Computed values

RhCuAl2 (P4/mmm, no. 123)
functional: PET-OMat-S (machine-learned potential)
B0: 147 GPa

rock-salt lutetium monosulfide (Fm-3m, no. 225)
functional: PBEsol+D3(BJ)
B0: 122 GPa

TaVN2 (Imm2, no. 44)
functional: SevenNet-l3i5 (machine-learned potential)
B0: 266 GPa

ordered W0.5Mo1.5B (Fmm2, no. 42)
functional: r²SCAN
B0: 314 GPa

osbornite (titanium mononitride), under 7.5 GPa
functional: PET-OMAD-S (machine-learned potential)
B0: 292 GPa
measured: TiN (rock-salt, Fm-3m) at ambient pressure: bulk modulus = 318 GPa

KYSe2 (R-3m)
functional: GGA-PBEsol
B0: 39 GPa

Li3Ba3Pb2Bi (P-6m2, no. 187), non-spin-polarized
functional: r²SCAN
B0: 26 GPa

zinc-blende cadmium telluride (F-43m, no. 216), biaxially strained by +1.5% in the (001) plane
functional: GGA-PBEsol
B0: 40 GPa
measured: unstrained CdTe (cubic ZnS type, F-43m): bulk modulus = 42 GPa (mean cation polyhedral modulus, equals crystal's by symmetry)

ordered Cd0.25Zn0.75Se (Cm, no. 8)
functional: PET-OMAD-S (machine-learned potential)
B0: 58 GPa

RuCu2Al (P-3m1, no. 164)
functional: GGA-PBEsol
B0: 181 GPa

K3NbO4 (P63mc, no. 186)
functional: r²SCAN
B0: 32 GPa

boron nitride (BN) (P-6m2, no. 187), biaxially strained by +1.5% in the (0001) plane
functional: rev-vdW-DF2
B0: 121 GPa
measured: unstrained BN (zinc blende, F-43m): bulk modulus = 400 GPa (300 K)

Y2RhPd (Fm-3m, no. 225)
functional: r²SCAN
B0: 106 GPa

La3Mg3Ag2Zn (P-62m, no. 189)
functional: GGA-PBE
B0: 45 GPa

3C-silicon carbide
functional: PET-OMAD-S (machine-learned potential)
B0: 213 GPa
measured: bulk modulus = 237 GPa (3C zinc blende, powder XRD in diamond anvil cell)

Na4Mn2(P2O7)F6 (P2/c, no. 13)
functional: r2SCAN+U
B0: 54 GPa

CdBi2O6 (P-31m)
functional: GGA-PBEsol
B0: 102 GPa

NaLi2YP2 (P-3m1)
functional: r²SCAN
B0: 49 GPa

PrFe4B4 (P42/n, no. 86)
functional: GGA-PBE
B0: 217 GPa

WMoReC3 (R3, no. 146)
functional: GGA-PBE
B0: 386 GPa

LuZrHgGa2 (Cmmm, no. 65)
functional: r²SCAN
B0: 99 GPa

Ta4MoSb2 (I4/mmm, no. 139)
functional: r²SCAN
B0: 187 GPa

Sc3InC (Pm-3m, no. 221), at the lattice parameters of Ti3InC
functional: GGA-PBEsol
B0: 225 GPa

alpha-LiFeO2-type lithium indium oxide
functional: GGA-PBEsol
B0: 102 GPa

shandite-type Rh3In2S2
functional: r²SCAN
B0: 112 GPa

KTiS2 (P-3m1)
functional: r²SCAN
B0: 61 GPa

magnesite (MgCO3) (R-3c)
functional: GGA-PBEsol
B0: 114 GPa
measured: bulk modulus = 117 GPa (magnesite, single crystal, high-pressure single-crystal XRD)

AlB2N2P (P3m1, no. 156), biaxially strained by -3% in the (0001) plane
functional: GGA-PBEsol
B0: 223 GPa

α-tin (Fd-3m, no. 227)
functional: GGA-PBEsol
B0: 42 GPa
measured: bulk modulus = 42.5 GPa (semiconducting form)

Heusler HfNi2Al (Fm-3m)
functional: PET-OMAD-S (machine-learned potential)
B0: 159 GPa

NiCuAl (Imm2)
functional: DFT-LDA
B0: 182 GPa

fcc Ca (Fm-3m), at 1.5 GPa
functional: PET-OMAD-S (machine-learned potential)
B0: 22 GPa
measured: Ca (Fm-3m) at ambient pressure: bulk modulus = 17.5 GPa (298 K)